Computed values

Calculations on CoCuO2 [P6_3/mmc] with r²SCAN yield a volume of 9.8 Å³/atom. When CoCuO2 (R-3m) is measured, the volume is 10.05 Å³/atom (diffraction).
With PET-OMat-S (machine-learned potential), we obtain for Ge4C [R3m] ((0001)-plane biaxial strain: +1%) a volume of 19.3 Å³/atom.
With r²SCAN+rVV10, we obtain for KZnSb [P63/mmc] a volume of 30.4 Å³/atom. As measured, it has a volume of 31.24 Å³/atom (diffraction).
Calculations on CuKTe [P6_3/mmc] with r²SCAN+rVV10 yield a volume of 27.9 Å³/atom. In experiments on it, the volume is 28.57 Å³/atom (diffraction).
With r²SCAN, we obtain for AgPt2Mg [I4/mmm] a volume of 15.9 Å³/atom.
With rigid-ion Morse (force field), we obtain for Zr3Sr2O8 [C2/m] a volume of 15.9 Å³/atom.
Calculations on AlSi2P [I-42d] with r²SCAN yield a volume of 20.7 Å³/atom.
With SevenNet-l3i5 (machine-learned potential), we obtain for Cd4Zn3S6Se [R3m] a volume of 24.0 Å³/atom.